Simulation summary

potassium chloride (KCl), at 8 gigapascals
functional: PET-OMAD-S (machine-learned potential)
directionally averaged linear coefficient of thermal expansion (CTE) at 300 K: 10.27 ppm/K
mean Gruneisen parameter ⟨γ⟩ (300 K): 1.038
C_p at 300 K: 47.46 J/(mol K)
S_298.15: 68.26 J/(mol K)
expt.: KCl (Fm-3m) at ambient pressure: Grüneisen parameter = 1.6 (298 K, thermal expansion), heat capacity = 51.5 J/(mol K) (298.15 K), standard entropy = 83 J/(mol K) (298 K); KCl (rocksalt, Fm-3m) at ambient pressure: linear thermal expansion coefficient = 36.5 10⁻⁶/K

D019 trititanium aluminide (Ti3Al)
functional: GGA-PBEsol
remark: doubtful: the result may have an error that comes from the set-up or the analysis
directionally averaged linear coefficient of thermal expansion (CTE) at 300 K: 7.747 ppm/K
linear thermal expansion coefficient perpendicular to the c axis at 300 K: 7.578 ppm/K
linear expansion coefficient α_∥c at 300 K: 8.087 ppm/K
mean Gruneisen parameter ⟨γ⟩ (300 K): 1.225
C_p at 300 K: 90.48 J/(mol K)
S_298.15: 99.44 J/(mol K)
expt.: linear thermal expansion coefficient = 12 10⁻⁶/K (296 to 1273 K)

rock-salt ScN [Fm-3m]
functional: PET-OMAD-S (machine-learned potential)
directionally averaged linear coefficient of thermal expansion (CTE) at 300 K: 7.922 ppm/K
mean Gruneisen parameter ⟨γ⟩ (300 K): 1.645
C_p at 300 K: 37.82 J/(mol K)
S_298.15: 29.58 J/(mol K)
expt.: linear thermal expansion coefficient = 8.1 10⁻⁶/K (Debye-Scherrer X-ray diffraction), heat capacity = 37 J/(mol K), standard entropy = 29.7 J/(mol K) (298.15 K)

diamond cubic tin (Sn)
functional: GGA-PBEsol
directionally averaged linear coefficient of thermal expansion (CTE) at 300 K: 5.508 ppm/K
mean Gruneisen parameter ⟨γ⟩ (300 K): 0.601
C_p at 300 K: 24.26 J/(mol K)
S_298.15: 44.03 J/(mol K)
expt.: linear thermal expansion coefficient = 4.7 10⁻⁶/K (295 K, X-ray powder diffraction), heat capacity = 26 J/(mol K) (grey, 298 K), standard entropy = 44.14 J/(mol K) (grey, 298 K); Sn (I41/amd): Grüneisen parameter = 2.14 (298 K, from measured expansion, compressibility, heat capacity)

chalcopyrite LiInTe2 [I-42d]
functional: GGA-PBEsol
directionally averaged linear coefficient of thermal expansion (CTE) at 300 K: 7.688 ppm/K
mean Gruneisen parameter ⟨γ⟩ (300 K): 0.497
C_p at 300 K: 94.04 J/(mol K)
S_298.15: 165.64 J/(mol K)

Hf3TiC4 [Pm-3m]
functional: GGA-PBEsol
directionally averaged linear coefficient of thermal expansion (CTE) at 300 K: 5.772 ppm/K
mean Gruneisen parameter ⟨γ⟩ (300 K): 1.670
C_p at 300 K: 150.16 J/(mol K)
S_298.15: 144.32 J/(mol K)

ordered AlSb0.75P0.25 [P-43m]
functional: GGA-PBEsol
directionally averaged linear coefficient of thermal expansion (CTE) at 300 K: 3.899 ppm/K
mean Gruneisen parameter ⟨γ⟩ (300 K): 0.508
C_p at 300 K: 44.80 J/(mol K)
S_298.15: 60.64 J/(mol K)

ordered K0.75Li0.25 [Fm-3m]
functional: GGA-PBEsol
remark: doubtful
directionally averaged linear coefficient of thermal expansion (CTE) at 300 K: 66.15 ppm/K
mean Gruneisen parameter ⟨γ⟩ (300 K): 1.252
C_p at 300 K: 26.98 J/(mol K)
S_298.15: 55.44 J/(mol K)

Mo [Im-3m]
functional: GGA-PBEsol
directionally averaged linear coefficient of thermal expansion (CTE) at 300 K: 4.998 ppm/K
mean Gruneisen parameter ⟨γ⟩ (300 K): 1.648
C_p at 300 K: 23.79 J/(mol K)
S_298.15: 28.80 J/(mol K)
expt.: linear thermal expansion coefficient = 5.2 10⁻⁶/K (293 to 473 K), Grüneisen parameter = 1.57 (bcc, 298 K, from expansion, compressibility and heat capacity), heat capacity = 24.5 J/(mol K) (A2, 273 to 373 K), standard entropy = 28.7 J/(mol K) (298.15 K, evaluated compilation)

Li3Ag [Pm-3m]
functional: GGA-PBEsol
directionally averaged linear coefficient of thermal expansion (CTE) at 300 K: 34.51 ppm/K
mean Gruneisen parameter ⟨γ⟩ (300 K): 1.246
C_p at 300 K: 93.16 J/(mol K)
S_298.15: 117.28 J/(mol K)

rock-salt RbCl [Fm-3m]
functional: GGA-PBEsol
directionally averaged linear coefficient of thermal expansion (CTE) at 300 K: 38.03 ppm/K
mean Gruneisen parameter ⟨γ⟩ (300 K): 1.635
C_p at 300 K: 51.74 J/(mol K)
S_298.15: 95.28 J/(mol K)
expt.: linear thermal expansion coefficient = 36.1 10⁻⁶/K (300 K), Grüneisen parameter = 1.45 (300 K), heat capacity = 52.3 J/(mol K) (300 K), standard entropy = 95.9 J/(mol K) (298 K)

rocksalt strontium sulfide (SrS), at 1 gigapascals
functional: GGA-PBEsol
directionally averaged linear coefficient of thermal expansion (CTE) at 300 K: 12.17 ppm/K
mean Gruneisen parameter ⟨γ⟩ (300 K): 1.409
C_p at 300 K: 47.86 J/(mol K)
S_298.15: 66.68 J/(mol K)
expt.: SrS (Fm-3m) at ambient pressure: heat capacity = 48.7 J/(mol K) (298 K), standard entropy = 68.2 J/(mol K) (298.15 K, evaluated compilation); SrS (rock salt, Fm-3m) at ambient pressure: linear thermal expansion coefficient = 14 10⁻⁶/K (298 K)

alpha-quartz silica (SiO2) [P3121]
functional: PET-OMAD-S (machine-learned potential)
remark: doubtful: the k-mesh, or the interpolation on it, may be too coarse
directionally averaged linear coefficient of thermal expansion (CTE) at 300 K: 5.425 ppm/K
linear thermal expansion coefficient perpendicular to the c axis at 300 K: 4.595 ppm/K
linear expansion coefficient α_∥c at 300 K: 7.085 ppm/K
mean Gruneisen parameter ⟨γ⟩ (300 K): 0.279
C_p at 300 K: 45.69 J/(mol K)
S_298.15: 44.64 J/(mol K)
expt.: linear thermal expansion coefficient = 13.2 10⁻⁶/K (quartz, 293 to 573 K, mean linear), linear thermal expansion coefficient = 13.3 10⁻⁶/K (α-quartz, in the basal plane, 293 K), linear thermal expansion coefficient = 14 10⁻⁶/K (low quartz, along c, 273 to 833 K), Grüneisen parameter = 0.7 (α, hexagonal, high-temperature value, thermal expansion), heat capacity = 43.8 J/(mol K) (α-quartz, single crystal, 298 K), standard entropy = 41.46 J/(mol K) (low quartz (α), 298 K)

zinc selenide (ZnSe)
functional: GGA-PBEsol
directionally averaged linear coefficient of thermal expansion (CTE) at 300 K: 7.316 ppm/K
mean Gruneisen parameter ⟨γ⟩ (300 K): 0.821
C_p at 300 K: 47.54 J/(mol K)
S_298.15: 72.32 J/(mol K)
expt.: linear thermal expansion coefficient = 7.1 10⁻⁶/K (sphalerite), Grüneisen parameter = 0 (zincblende, low-temperature limit, from thermal expansion), heat capacity = 49 J/(mol K) (polycrystal, CVD), standard entropy = 71.94 J/(mol K) (α, 298.15 K)

ordered K1.25Na0.75S [P-43m]
functional: PET-OMAD-S (machine-learned potential)
directionally averaged linear coefficient of thermal expansion (CTE) at 300 K: 29.99 ppm/K
mean Gruneisen parameter ⟨γ⟩ (300 K): 1.496
C_p at 300 K: 74.85 J/(mol K)
S_298.15: 114.24 J/(mol K)

V2NbB6 [R-3m]
functional: PET-OMAD-S (machine-learned potential)
directionally averaged linear coefficient of thermal expansion (CTE) at 300 K: 5.736 ppm/K
mean Gruneisen parameter ⟨γ⟩ (300 K): 1.349
C_p at 300 K: 142.38 J/(mol K)
S_298.15: 109.26 J/(mol K)